Computed values

r²SCAN gives SrAgMgF$_6$ (space group P4$_2$nm) a distance to the convex hull of 119 meV per atom, a crystal binding energy relative to isolated atoms of 4.32 eV/atom and a density of 4.19 g/cc. r²SCAN+U gives RuVO$_4$ (space group I4$_1$md) a largest atomic magnetic moment of 0.97 Bohr magnetons, a saturation magnetization of 0.20 T, a Fermi-level spin polarization magnitude of 46 % and an energy of the lowest non-ferromagnetic order relative to the ferromagnetic state of -43.3 meV per magnetic atom. r²SCAN predicts that CsNa$_2$Be$_6$(BO$_3$)$_5$ (space group C2) has an electron–LO-phonon coupling constant α$_e$ of 3.47, a stabilisation energy of the electron polaron of 200 meV, an electron polaron effective mass of 1.2 m0 and an average ħω_LO of 55 meV. r²SCAN gives Pd$_3$ScS$_4$ (space group Pm$\bar{3}$n) a mean Pd Bader volume of 17.6 Å3, a mean Sc Bader volume of 11.5 Å3 and a mean S Bader volume of 19.8 Å3. r²SCAN predicts that a self-trapped hole (STH) in Ca$_3$Ga$_2$N$_4$ (space group C2/c) (remark: no self-trapped carrier was found) has an E$_{trap}$ of 0.00 eV. HSE06 with spin–orbit coupling gives ordered Cd$_{0.5}$Zn$_{0.5}$SnAs$_2$ (space group I$\bar{4}$) an undoped conductivity σ divided by scattering time τ at 300 K of 0.00018 ×10¹⁸ per Ω m s, an undoped conductivity σ divided by scattering time τ at 600 K of 0.037 ×10¹⁸ per Ω m s and an undoped conductivity σ divided by scattering time τ at 900 K of 0.27 ×10¹⁸ per Ω m s. r²SCAN predicts that ordered Nb$_3$In$_{0.25}$Ga$_{0.75}$ (space group Pmmm) has a spectral extent of optical hyperbolicity of 0.00 eV and a mean ε2 over 800–2500 nm (interband only, no Drude term) of 48. HSE06 with spin–orbit coupling gives electrons in SrCuP (space group P63/mmc) a Seebeck coefficient S at T = 300 K and doping concentration 1e+18 cm⁻³ of -543 uV/K, a Seebeck coefficient S at T = 300 K and doping concentration 1e+19 cm⁻³ of -348 uV/K, a Seebeck coefficient S at T = 300 K and doping concentration 1e+20 cm⁻³ of -163 uV/K and a Seebeck coefficient S at T = 300 K and doping concentration 1e+21 cm⁻³ of -47 uV/K. r²SCAN+U predicts that Ti$_6$CCl$_{12}$ (space group P1) has a density of states effective mass for electrons of 10 m0, a 300 K effective density of conduction-band states N$_C$ of 8.1e+20 cm^-3, a ΔE to next CB (same spin) of 0.03 eV, a ΔE from CBM to opposite-spin CBM of 0.05 eV, a m$_h$* of 26 m0 and a hole DOS mass m$_{dh}$ of 12 m0. r²SCAN+rVV10 gives GeSb2Te4 (space group R3m) (remark: without LO-TO splitting) a highest-frequency Γ mode without LO–TO splitting of 187 1/cm. As measured, GeSb2Te4 (alloy, R-3m) has a highest zone-centre phonon of 172.5 cm⁻¹ (film, Raman scattering at 633 nm). LDA gives Sr$_2$Ge (space group Fm$\bar{3}$m) a B$_0$ of 32 GPa. r²SCAN gives MnNi$_9$Ge$_2$ (space group P4/mmm) a nearest-neighbour bond length d(Ni–Ge) of 2.48 angstrom, a Ni–Ni nearest-neighbor distance of 2.49 angstrom and a nearest-neighbour bond length d(Mn–Ni) of 2.51 angstrom.